- CdZn5S6 in P3m1: PBE+D3 calculated widest gap in the density of states around EF 1.657 eV, calculated electronic gap between occupied and empty levels 1.657 eV
- SnGeO4 in Cmmm: RPBE calculated widest gap in the density of states around EF 1.076 eV, calculated electronic gap between occupied and empty levels 1.076 eV
- MgO, P_{O}, 1 of 16 replaced: HSE06 calculated widest gap in the density of states around EF 3.987 eV, calculated electronic gap between occupied and empty levels 0.000 eV, total magnetic moment per cell 1 μB, maximum spin magnetic moment on a single atom 0.327 μB [experiment: undoped MgO (Fm-3m): band gap = 7.8 eV]
- AgCl in R-3m, Zn_{Ag}, doped at 1 in 16, biaxially strained by -3% in the (111) plane: GFN1-xTB (tight binding) (remark: doubtful: the cells may differ in a second way, such as a distortion that only some of them made, so their differences needn't come from the stated change) calculated widest gap in the density of states around EF 1.473 eV [experiment: undoped AgCl (Fm-3m): band gap = 3.2 eV (298 K)]
- MgZnSiO4 in I212121: PBE+D3 calculated widest gap in the density of states around EF 3.550 eV, calculated electronic gap between occupied and empty levels 3.550 eV
- cubic BaZrO3 in Pm-3m, neutral V_{O}, 40-atom supercell: HSE06 calculated widest gap in the density of states around EF 3.370 eV, total magnetic moment per cell 0.000 μB, maximum spin magnetic moment on a single atom 0.000 μB [experiment: undoped BaZrO3 (Pm-3m): band gap = 5.1 eV (powder, UV-vis diffuse reflectance)]
- SnSi2C3 in P3m1, neutral Si_{Sn}, 54-atom supercell: PW91 calculated widest gap in the density of states around EF 0.836 eV, calculated electronic gap between occupied and empty levels 0.836 eV
- GeSi2O6 in C2, N_{O} (site 1 of 3), 16.7% N substitution: HSE06@PBE (remark: doubtful) calculated widest gap in the density of states around EF 2.655 eV
- NbVMoO8 in Cm, F substituting for O (site 5 of 8), 6.25% F: PBE0 (remark: doubtful) calculated widest gap in the density of states around EF 2.758 eV
- WMoS3Se in P3m1, Cr_{W}, 1 of 4 replaced: GFN1-xTB (tight binding) (remark: doubtful: it relaxed to a cell whose proportions differ from the given one's by over 8%) calculated widest gap in the density of states around EF 0.653 eV, calculated electronic gap between occupied and empty levels 0.653 eV
- LiScS2 in R-3m, P_{S}, 1 of 14 replaced: PBE calculated widest gap in the density of states around EF 1.284 eV, calculated electronic gap between occupied and empty levels 0.000 eV
- ordered Hf0.5Zr0.5O2 in P-4m2, neutral V_{O} (next to 2 Zr), 24-atom supercell: GLLB-SC calculated widest gap in the density of states around EF 3.002 eV, calculated electronic gap between occupied and empty levels 2.479 eV
- ordered Cd0.5Zn0.5O in P3m1, Fe_{Zn} (site 2 of 3), 1 of 9 replaced: PBE0 (remark: doubtful: the moment doesn't fit the electron count, so bands are partly filled on this k-mesh) calculated widest gap in the density of states around EF 0.654 eV, calculated electronic gap between occupied and empty levels 0.000 eV, total magnetic moment per cell 4.999 μB, maximum spin magnetic moment on a single atom 4.120 μB
- HfZr3O8 in P-4m2, neutral Zr vacancy (site 1 of 2), 48-atom cell: PBEsol calculated widest gap in the density of states around EF 3.446 eV, calculated electronic gap between occupied and empty levels 0.142 eV
- Bi3SbTe6, neutral V_{Te} (site 5 of 6) in a sheet, 20-atom supercell: HSE06@PBE calculated widest gap in the density of states around EF 0.646 eV, calculated electronic gap between occupied and empty levels 0.646 eV
- seifertite (SiO2) in Pbcn, neutral O vacancy, 24-atom cell: HSE06@PBE calculated widest gap in the density of states around EF 4.055 eV, calculated electronic gap between occupied and empty levels 4.055 eV [experiment: undoped SiO2 (phase not stated): band gap = 9.0 eV (indirect)]
- BaSrTi2O6 in P4/mmm, neutral H_{i}, 30-atom supercell: PBE calculated widest gap in the density of states around EF 2.030 eV, calculated electronic gap between occupied and empty levels 0.000 eV [experiment: Ba0.5Sr0.5TiO3 (alloy, Pm-3m): optical gap = 3.96 eV (film)]
- dolomite CaMgC2O6 in R-3: HSE06@PBE calculated widest gap in the density of states around EF 7.279 eV, calculated electronic gap between occupied and empty levels 7.279 eV
- α-LiAlO2 in R-3m, biaxially strained by +1% in the (0001) plane ({111} in cubic notation): HSE06@PBE calculated widest gap in the density of states around EF 8.033 eV, calculated electronic gap between occupied and empty levels 8.033 eV
- HCaOCl in P63mc: HSE06+D3(BJ) calculated widest gap in the density of states around EF 6.901 eV, calculated electronic gap between occupied and empty levels 6.901 eV
- β-LaSc3B4O12, Ge_{B} (site 1 of 2), 25% Ge substitution: PBE calculated widest gap in the density of states around EF 2.342 eV, calculated electronic gap between occupied and empty levels 0.846 eV
- ordered Ga0.8Al0.2As in R3m: PBE0@PBE calculated widest gap in the density of states around EF 1.706 eV, calculated electronic gap between occupied and empty levels 1.706 eV [experiment: Ga0.8Al0.2As (alloy, F-43m): band gap = 1.7 eV (film, host layers of quantum well solar cell)]
- Li2ZnOSe in P4/mmm: HSE06 calculated widest gap in the density of states around EF 1.251 eV, calculated electronic gap between occupied and empty levels 1.251 eV
- ordered In0.5Ga0.5P in P3m1: LDA calculated widest gap in the density of states around EF 0.322 eV, calculated electronic gap between occupied and empty levels 0.322 eV [experiment: In0.5Ga0.5P (phase not stated): band gap = 1.86 eV (lattice-matched to GaAs; varies with ordering)]